Compound & Space group & System & Method & Result & experiment \\
\hline
cubic CsCdCl$_3$ & Pm-3m, no. 221 & - & DFT-PBEsol & mean electron mass 0.24 m_e & - \\
BeZnS2 & P3m1 & - & PET-MAD-S 1.6 (machine-learned potential) & shear modulus (Hill average) 45.33 GPa; Young's modulus (Hill average) 115.1 GPa; elastic constant C11 142.6 GPa; elastic constant C12 57.00 GPa; elastic constant C13 40.95 GPa; elastic constant C33 190.6 GPa & - \\
LiTl2GaF6 & Fm-3m & - & hybrid DFT (HSE06) & calculated least direct gap 5.36 eV & - \\
IrGa$_2$ & Fm-3m, no. 225 & (110) face & DFT (r2SCAN) & work function 4.61 eV & - \\
BaAlGe & P-6m2 & - & DFT-PBEsol & resistivity times mean free path, ρλ (mean over directions) 20.45 10⁻¹⁶ Ω m²; resistivity times mean free path, ρλ (in the basal plane) 16.62 10⁻¹⁶ Ω m²; resistivity times mean free path, ρλ (along c) 37.88 10⁻¹⁶ Ω m²; Poisson's ratio (Hill average) 0.196; longitudinal speed of sound in a polycrystal 4.487 km/s; transverse speed of sound in a polycrystal 2.758 km/s & - \\
Heusler ScPt$_2$In & - & - & DFT-PBEsol & bulk modulus 162 GPa & - \\
Pb$_2$Sm$_2$O$_7$ & Fd-3m, no. 227 & element: Sm & r²SCAN, harmonic & root-mean-square displacement of Sm along one axis at 298 K by r2SCAN 0.072 Å & - \\
ScNi$_2$GaAl$_4$ & I4/mmm, no. 139 & - & DFT (r2SCAN) & energy of formation -0.59 eV/atom & - \\
YCu$_3$O$_6$ & C2/m, no. 12 & - & DFT (r2SCAN) & density 4.85 g/cm³; energy above competing phases 142 meV/atom; cohesive energy 4.64 eV/atom & - \\
Ca2YSi4 & P-4m2 & - & DFT (r2SCAN) & density 3.12 g/cm³; cohesive energy 4.44 eV/atom; states at Fermi level 0.41 per eV per atom & - \\
Rh$_3$Cu/Ir(111) (ε = +1.5%, T = 180 °C) & - & - & RPBE adsorption energies and vibrations in a desorption rate by detailed balance & desorption temperature 509 K & - \\
NbI$_3$Br & Cmc2$_1$, no. 36 & - & r²SCAN+D4 & energy of formation -0.71 eV/atom & - \\
ZrTi$_3$Sn$_2$C$_2$ & P3m1, no. 156 & - & DFT (r2SCAN) & energy of formation -0.80 eV/atom & - \\
fcc Ir & Fm-3m & +1.2% uniaxial strain along [001] & DFT-PBE & resistivity times mean free path, ρλ (in the basal plane) 3.761 10⁻¹⁶ Ω m²; resistivity times mean free path, ρλ (along c) 3.666 10⁻¹⁶ Ω m²; energy relative to the unstrained cell 2.997 meV/atom; uniaxial stress, positive in tension 5.203 GPa & - \\
ordered Cs$_{0.2}$Rb$_{0.8}$Br & Cmcm, no. 63 & - & r²SCAN+rVV10 & energy of formation -1.97 eV/atom & - \\
HfWN2 & P-6m2 & (11-20) surface, 8.8 Å film & DFT (r2SCAN) & work function 4.34 eV & - \\
Cu$_4$MnTe$_4$ & I-42m, no. 121 & - & DFT (r2SCAN) & largest atomic moment 4.02 μB; magnetisation 0.20 T; size of the spin polarisation at Fermi level 31 %; lead of parallel spins over the best other order 25 meV per magnetic atom & - \\
NaZnF$_3$ & R3c, no. 161 & - & DFT (r2SCAN) & hydrostatic piezoelectric coefficient 1.4 pC/N; least principal strain coefficient in a field along the polar axis -4.4 pC/N; largest piezoelectric shear coefficient 10.9 pC/N; largest coupling of a shear thickness vibration 4.3 % & - \\
cubic ReO$_3$ & - & (111) in-plane biaxial strain of -2% & DFT-PBEsol & resistivity times mean free path, ρλ (along c) 12.47 10⁻¹⁶ Ω m²; energy relative to the unstrained cell 10.22 meV/atom; mean in-plane stress, positive in tension -6.295 GPa & - \\
ZnCrSe$_2$ & P3m1, no. 156 & - & DFT (r2SCAN) & largest atomic moment 3.59 μB; magnetisation 0.54 T; size of the spin polarisation at Fermi level 100 %; lead of parallel spins over the best other order 21 meV per magnetic atom & - \\
RbIn2SbO6 & R-3 & - & DFT (r2SCAN) & net moment 0.00 μB/atom & - \\
SrCaSi$_2$O$_6$ & Fm-3m, no. 225 & spin-restricted & DFT (r2SCAN) & shear modulus 167 GPa; Young's modulus 406 GPa & - \\
body-centered tetragonal In & - & at a pressure of 1 GPa & DFT (r2SCAN) & volume 25.7 Å³/atom & In (I4/mmm) at ambient pressure: volume = 26.02 Å³/atom (diffraction) \\
BiInSe$_3$ & R3m, no. 160 & - & HSE06+D3 & volume 25.6 Å³/atom & - \\
LaB$_2$N$_3$ & Fdd2, no. 43 & - & DFT (r2SCAN) & net moment 0.00 μB/atom & - \\
FeCrBr4 & Pc & - & r²SCAN+U+rVV10 & volume 25.9 Å³/atom & - \\
Ag$_2$CrF$_6$ & C2, no. 5 & - & r²SCAN+U & density 4.98 g/cm³; energy above competing phases 37 meV/atom; states at Fermi level 0.36 per eV per atom & - \\
NbBeB & P6$_3$/mmc, no. 194 & - & DFT-PBEsol & phonon-limited resistivity at 300 K along the best direction 9.66 μΩ cm; ratio of the highest to the lowest resistivity by direction 1.04; phonon-limited resistivity at 77 K by Ziman's formula 0.66 μΩ cm; rise of the phonon-limited resistivity with temperature at 300 K 0.48 % per K; Drude lifetime of the electrons at 300 K 55.8 fs; plasma energy in PBEsol 3.00 eV & - \\
CsRbCoH$_5$ & P2$_1$/m, no. 11 & - & DFT (r2SCAN) & density 3.42 g/cm³; energy above competing phases 44 meV/atom; cohesive energy 2.43 eV/atom & - \\
InTe & - & 2D sheet, bilayer, one layer rotated by 180°, Te directly above In & HSE06@PBE & ionization energy 5.31 eV & - \\
SnSi$_2$C$_3$ & I-4m2, no. 119 & - & DFT-PBEsol & lowest optical phonon at the zone centre (negative if imaginary) 182.2 cm⁻¹; mean electronic relative permittivity 7.979 & - \\
Sc2InN3 & I4/mmm & - & SevenNet-l3i5+D3(BJ) (machine-learned potential) & energy of formation -1.34 eV/atom & - \\